Calculated properties

- AuNbS$_{2}$ (P6$_{3}$/mmc): r2SCAN modulus of elasticity in shear 49.6 GPa, E-modulus 130 GPa, Poisson ratio 0.31, ρ 7.82 g/cc, bulk modulus 103 GPa, A^U 2.1
- CoGeNiO$_{4}$ (Imma): r²SCAN+U average phonon frequency of the Ni atoms 230 1/cm, average phonon frequency of the Co atoms 224 1/cm, average phonon frequency of the Ge atoms 293 1/cm, average phonon frequency of the O atoms 473 1/cm
- GaMg$_{14}$Mn (P-6m2), neutral interstitial N, 48-atom simulation cell: HSE06 (remark: doubtful) total spin moment m$_{s}$ of the cell 12.88 μB
- Sr2CaMgO4 (Cmmm): r2SCAN average distance between Sr and its 6 nearest neighbours 2.463 Å
- In6NSb5 (Pmmm): r2SCAN D(E) averaged from about 0.4 eV below to about 0.4 eV above E$_{F}$ 0.493 states/eV per atom
- C15b MgNi$_{4}$Y: r2SCAN principal EFG component V$_{zz}$ at the Y site 0.00 ×10²¹ V/m², principal EFG component V$_{zz}$ at the Mg site 0.00 ×10²¹ V/m², principal EFG component V$_{zz}$ at the Ni site -1.93 ×10²¹ V/m², η of the EFG at Ni 0.00, magnitude of C$_{Q}$(Ni) 7.55 MHz, highest NQR transition frequency for Ni 3.78 MHz
- Al$_{3}$ZnZr$_{2}$ (R-3m): SCAN+rVV10 D(E) averaged from about 0.2 eV below to about 0.2 eV above E$_{F}$ 0.495 states/eV per atom
- H$_{7}$Li$_{3}$Tc (P1): r2SCAN enthalpy of formation -0.3 eV/atom
- C6H5AgN2S (P2_12_12_1): r²SCAN with spin–orbit coupling bandgap (r2SCAN, SOC included) 2.55 eV
- Hf4NiAs (I422): r2SCAN (remark: metallic, and in good metals electrons carry most of the heat) B/G 3.03, longitudinal speed of sound 4.03 km s⁻¹, transverse sound velocity 1.93 km s⁻¹, average sound speed v$_{avg}$ 2.17 km s⁻¹, Debye temperature T$_{D}$ 245 K, glass limit of κ$_{lat}$ 0.63 W/(m K)
- wolframite-type MgO$_{4}$W, -1% equibiaxial strain in (001): PET-OMAD-S (machine-learned potential) softest optical mode frequency at q = 0 (negative if unstable) 97.57 1/cm
- C$_{3}$H$_{9}$Br$_{2}$N (P2$_{1}$/c): r²SCAN+rVV10 hull distance 92 meV atom⁻¹, atomization energy per atom 3.73 eV/atom, ρ 2.21 g/cc
- Al$_{2}$MgPt$_{2}$Zr (P-3m1): r2SCAN incompressibility 143 GPa
- BaMgCoGa2 (P4/mmm): r2SCAN minimum Co–Ga interatomic distance 2.35 Å, minimum Mg–Co interatomic distance 2.46 Å, minimum Ba–Mg interatomic distance 3.32 Å
- C$_{2}$Ti$_{2}$V (C2/m): r2SCAN incompressibility 197 GPa
- Nb4WMn5 (P4/mmm): r2SCAN real part of the relative permittivity at 633 nm 11, imaginary dielectric function ε$_{2}$(633 nm) 50
- BiCaGaO$_{4}$ (Cmcm): r²SCAN shifted to the HSE06 gap with spin–orbit coupling computed onset energy in excess of the band gap E$_{g}$ 0.53 eV, direct absorption onset at α = 10 μm⁻¹ 3.12 eV, direct optical absorption coefficient α at λ = 589 nm 0.00 per μm, η$_{max}$ of an ideal 0.5 μm thick solar cell (direct transitions only) 4.9 %
- Al$_{3}$As$_{6}$Ga$_{2}$In (P3m1), +1.6% strain along the [11-20] axis, no transverse cell relaxation: r2SCAN electron band mass 0.16 mₑ
- C$_{17}$H$_{17}$I$_{2}$N$_{2}$P (P-1): r²SCAN+rVV10 hull distance 229 meV atom⁻¹, atomization energy per atom 4.79 eV/atom, ρ 1.99 g/cc, SOC-corrected formation energy 0.002 eV/atom
- CaNiO$_{2}$ (P4/mmm): LDA (VWN) net spin moment 0.1 μ_B/atom
- AlBaO$_{6}$SrTa (P4/nmm): r2SCAN computed electronic band gap 4.2 eV
- CS$_{14}$ (R-3m), at 8 GPa: HSE06+D3 computed lowest direct bandgap 3.098 eV
- SiC$_{2.03}$ glass (2.208 g/cm3): r²SCAN+rVV10 (remark: a learned potential made the glass; this method failed its lab check; its conductivities tend to be low) κ$_{AF}$ at 100 K 0.413 W/(m K), κ$_{AF}$ at 150 K 0.636 W/(m K), κ$_{AF}$ at 200 K 0.794 W/(m K), κ$_{AF}$ at 250 K 0.902 W/(m K), κ$_{AF}$ at 400 K 1.07 W/(m K), κ$_{AF}$ at 500 K 1.12 W/(m K)
- InLiMo$_{2}$O$_{8}$ (C2/c): r2SCAN average volume per atom 11 Å³ per atom [lab value: volume = 11.33 Å³/atom (diffraction)]
- MgMn3Rh3P4 (P-6m2): r2SCAN (remark: metallic, and in good metals electrons carry most of the heat) B/G 1.95, longitudinal speed of sound 5.93 km s⁻¹, transverse sound velocity 3.27 km s⁻¹, average sound speed v$_{avg}$ 3.65 km s⁻¹, Debye temperature T$_{D}$ 452 K, glass limit of κ$_{lat}$ 1.2 W/(m K)
- double perovskite LuO$_{6}$ReSr$_{2}$: r2SCAN Weiss temperature -6.9 K
- Au$_{3}$CuF$_{9}$ (C222$_{1}$): r²SCAN shifted to the HSE06 gap real part of the refractive index for E ∥ a at 589 nm 1.87, refractive index n$_{b}$ at 589 nm 2.35, index of refraction along c at a wavelength of 589 nm 3.66
- GeSi3 (P-4m2), Ge vacancy, in the growth that favours it most: r²SCAN with HSE06 band edges formation energy (E$_{F}$ = E$_{g}$/2) 3.78 eV
- Ba$_{2}$GePt (P2$_{1}$/m): r2SCAN DOS(E$_{F}$) (with SOC) 0.24 per eV per atom
- LaNiPdSbAs (P4/nmm): r2SCAN Im ε$_{inter}$ at ħω = 0.5 eV 73, Im ε$_{inter}$ at ħω = 0.75 eV 37, Im ε$_{inter}$ at ħω = 1 eV 21, Im ε$_{inter}$ at ħω = 1.25 eV 14, Im ε$_{inter}$ at ħω = 1.5 eV 16, Im ε$_{inter}$ at ħω = 2 eV 15
- C22H36CuN6O12 (P-1): r²SCAN+rVV10 net magnetization 0.018 T
- Cd$_{3}$FeSe$_{4}$ (P-42m): HSE06 maximum site-projected spin moment 3.619 μB